At the DFT-r2SCAN level, Mg2Pd3Au in Cmmm shows a reflectance (λ = 450 nm) of 54 %, a reflectance (λ = 550 nm) of 56 %, a reflectance (λ = 633 nm) of 62 % and a reflectance (λ = 650 nm) of 63 %. At the DFT-r2SCAN level, half-Heusler AgAsMg shows a reflectance (λ = 450 nm) of 32 %, a reflectance (λ = 550 nm) of 36 %, a reflectance (λ = 633 nm) of 41 % and a reflectance (λ = 650 nm) of 41 %. At the r2SCAN+rVV10 level, amorphous Si0.83Ca0.17OxNy (N/(N+O) = 0.05) (remark: a learned potential made the glass) shows a Cahill-Pohl lower limit to the thermal conductivity at room temperature of 1.1 W/m-K, a Cahill–Pohl κ_min in the high-temperature limit of 1.2 W/m-K, a longitudinal sound speed cL of 5.96 km s⁻¹ and a transverse elastic wave velocity of 3.45 km s⁻¹. According to r2SCAN+rVV10 with HSE06 band edges, a Se vacancy (V_Se) in P6Rb4Se18Th2 in P-1 (2i site at (0.27, 0.03, 0.98), under the growth conditions most favorable for the defect) (remark: further charges may be stable; From another starting structure this defect rearranged the whole cell, so a lower form exists, its energies are upper limits, and its levels may be wrong) has a formation energy in the +3 charge state with the Fermi level at the valence band maximum of 0.51 eV, a formation energy in the +2 charge state with the Fermi level at the valence band maximum of 0.17 eV, a formation energy in the +1 charge state with the Fermi level at the valence band maximum of 0.12 eV and a formation energy in the 0 charge state with the Fermi level at the valence band maximum of 0.35 eV. At the DFT-r2SCAN level, ScMgCuGa in F-43m shows an unscreened Drude plasma frequency ħω_p of 5.49 eV, a position of the lowest plasmon resonance of 13.43 eV, a LSPR quality factor −ε′/ε″ (λ = 633 nm) of 0.27, an opaque-surface solar absorptance α_sol of 42 %, a visible light transmittance of a 10 nm film of 37 % and an absorptive part ε2 of the interband dielectric function averaged from 800 to 2500 nm of 24. At the r2SCAN+U level, K3O9U2Zr in P3m1 shows an E_above_hull of 5 meV per atom and a density of 6.05 g/cm3. At the DFT-r2SCAN level, CRh2Y6 in P21/c shows a density of 5.70 g/cm3, an E_compound − E_competing phases of 23 meV per atom, a cohesive energy of 5.36 eV per atom and a DOS(EF) of 0.65 per eV per atom. At the DFT-r2SCAN level, CoSe5Y6 in C2/m shows a number of electrons in occupied 4d states per Y atom of 2.1, a number of electrons in occupied 3d states per Co atom of 7.9, a centre of gravity of the occupied Co 3d states with respect to the Fermi energy of -1.82 eV, a number of electrons in occupied 4p states per Se atom of 4.7 and a centre of gravity of the occupied Se 4p states with respect to the Fermi energy of -4.58 eV. According to HSE06+D3, C10H9BrN2O in P-1 has a theoretical Eg^dir of 4.075 eV. According to r2SCAN+U, Al3CrO6 in R3 has a V/N of 8.8 Å³/atom. According to DFT-r2SCAN, BeK2O2 in P21/c has a formation energy from the elements of -2.01 eV per atom. At the r2SCAN+rVV10 level, ordered Mg0.5Hg0.25Cd0.25Se in I-42m shows a shear modulus G of 15.1 GPa, a tensile modulus of 41.2 GPa, a Poisson's ratio (μ) of 0.37, a density of 5.15 g/cm3, a bulk modulus of elasticity of 51.8 GPa and a universal elastic anisotropy index of 1.3. According to DFT-r2SCAN, HfK2O4Zn in I-4 has a ⟨q_Bader⟩(K) of 0.84 e, a ⟨q_Bader⟩(Zn) of 1.30 e, a ⟨q_Bader⟩(Hf) of 2.49 e and a ⟨q_Bader⟩(O) of -1.37 e. According to DFT-r2SCAN, In2O5Ti in Pnma (remark: without LO-TO splitting) has a highest optical phonon frequency at Γ of 812 cm⁻¹. According to DFT-r2SCAN, LaMg2N4V in Pmn21 has a shear modulus G of 45.6 GPa, a tensile modulus of 122 GPa, a Poisson's ratio (μ) of 0.33, a density of 4.36 g/cm3, a bulk modulus of elasticity of 120 GPa and a universal elastic anisotropy index of 0.61. According to DFT-r2SCAN, 155Gd Mössbauer spectroscopy of GdHg in Pm-3m has a Gd IS (vs. SmPd3 source) of 0.36 mm/s and an e²qQ for Gd of 0.00 mm/s. Measurements on C6H8N3O5Re (P-1) find a volume of 10.56 Å³/atom (292 K, diffraction). According to HSE06+D3(BJ), C6H8N3O5Re in P-1 has a V/N of 10.3 Å³/atom. According to DFT-r2SCAN, CuSc2Y in Cmcm has a shear modulus G of 28.9 GPa, a tensile modulus of 74.9 GPa, a Poisson's ratio (μ) of 0.30, a density of 4.34 g/cm3, a bulk modulus of elasticity of 61.2 GPa and a universal elastic anisotropy index of 0.57. At the r2SCAN+U level, EuO8Re2 in P-3m1 shows an average spin moment per Eu atom including induced moments of 6.99 μ_B. At the DFT-r2SCAN level, Co3Pt3Ti2 in Pmmm (remark: metallic, and in good metals electrons carry most of the heat) shows a Pugh's ductility index (B/G) of 1.80, a longitudinal wave velocity of 5.30 km s⁻¹, a transverse sound velocity of 2.99 km s⁻¹, an average speed of sound of 3.33 km s⁻¹, a ΘD of 417 K and a minimum lattice thermal conductivity of 1.1 W/m-K. At the DFT-r2SCAN level, Ga3MnNi6Ta2 in I4/mmm shows a density of 10.62 g/cm3, a cohesive energy of 4.99 eV per atom and a DOS(EF) of 0.516 per eV per atom. According to r2SCAN and r2SCAN+rVV10, ordered Sr0.75Ca0.25Se in Cmmm has a highest polar longitudinal optical phonon frequency of 230 cm⁻¹. According to r2SCAN+rVV10 shifted to the HSE06 gap, HO2Tl3 in C2/m has a n∞ of 2.67, an ε∞ of 7.14, an optical constant n at 589 nm of 2.95, a long-wavelength refractive-index anisotropy of 0.095, a birefringence at 589 nm of 0.498 and an E_onset (direct absorption, α = 1/μm) of 1.49 eV. At the DFT-r2SCAN level, O4RhSb in Pnc2 shows an EFG Vzz (Rh) of 5.21 ×10²¹ V/m², a ηQ(Rh) of 0.00, an EFG Vzz (Sb) of -9.21 ×10²¹ V/m², a ηQ(Sb) of 0.26, a Sb quadrupolar coupling magnitude of 121 MHz and a highest ν_NQR(Sb) of 35.8 MHz.